According to r2SCAN+rVV10, 1T-TiSe₂ in P-3m1 (at 0.5 gigapascals) has a V/N of 21.8 Å³/atom. When TiSe2 (P-3m1) at ambient pressure is measured, the volume is 21.80 Å³/atom (diffraction).
At the r2SCAN level, Ca₂Ni₇AlP₃ in I-4m2 shows a V/N of 13.7 Å³/atom.
According to r2SCAN+D3(BJ), C₄S₆ in P2₁/c (at 6 gigapascals) has a V/N of 15.0 Å³/atom.
According to PET-OMat-S (machine-learned potential), BeZn2S3 in Imm2 has a V/N of 18.1 Å³/atom.
At the r2SCAN level, La₂CoRhGe₄ in Amm2 shows a V/N of 20.0 Å³/atom.
At the r2SCAN+rVV10 level, WMoS₄ in R-3m shows a V/N of 18.2 Å³/atom.
According to r2SCAN, Na₅Ag₂Tl₅ in R-3m has a V/N of 25.6 Å³/atom.
At the BEEF-vdW level, BaPt₂As in I-42d (at 1.5 gigapascals) shows a V/N of 28.2 Å³/atom.